Se₆Sn₂Tl₃Y in C2/m, no. 12 by r2SCAN+rVV10 → volume 27.9 Å³ per atom
indium monophosphide (InP) by r2SCAN+rVV10 → volume 25.5 Å³ per atom [measured: volume 25.03 Å³/atom (diffraction)]
BaS₄Sc₄Se₄Sr in C222, no. 21 by r2SCAN → volume 29.1 Å³ per atom
CsFHgI₂ in P2₁/m, no. 11 by r2SCAN+rVV10 → volume 35.6 Å³ per atom
Ag₂PdPt₃ in P3̄m1, no. 164 by r2SCAN → volume 15.7 Å³ per atom
CuIr₄Sb₃Sr₂ in P4̄m2, no. 115 by SG4 → volume 20.5 Å³ per atom
As₄Sr₃ in Fdd2, no. 43 by r2SCAN+rVV10 → volume 28.3 Å³ per atom [measured: volume 28.30 Å³/atom (diffraction)]
Pd₅Ti₃ in P4/mmm, no. 123, +3% biaxial strain in the (001) plane by r2SCAN → volume 15.9 Å³ per atom
In₃Y₁₂Zr in P4/mmm, no. 123 by r2SCAN → volume 29.4 Å³ per atom
As₂GaIn₂P in I4̄m2, no. 119 by PBEsol → volume 25.3 Å³ per atom
Ba₂PtSi in Cmcm, no. 63 by r2SCAN → volume 28.0 Å³ per atom
C₁₀H₁₂N₂O₈S₂ in P1̄, no. 2, at 2 GPa by PET-OMAD-S+D3(BJ) (machine-learned potential) → volume 9.1 Å³ per atom [measured: C10H12N2O8S2 (P-1) at ambient pressure: volume 10.53 Å³/atom (diffraction)]
Au₂Lu in I4/mmm, no. 139 by r2SCAN → volume 19.8 Å³ per atom
MgNi₃ in R3̄m, no. 166 by r2SCAN → volume 12.6 Å³ per atom
Fe₃Cm(BO₃)₄ in R32, no. 155 by r2SCAN+U → volume 10.2 Å³ per atom
Sc5Ir in C2/m by HSE06 → volume 22.3 Å³ per atom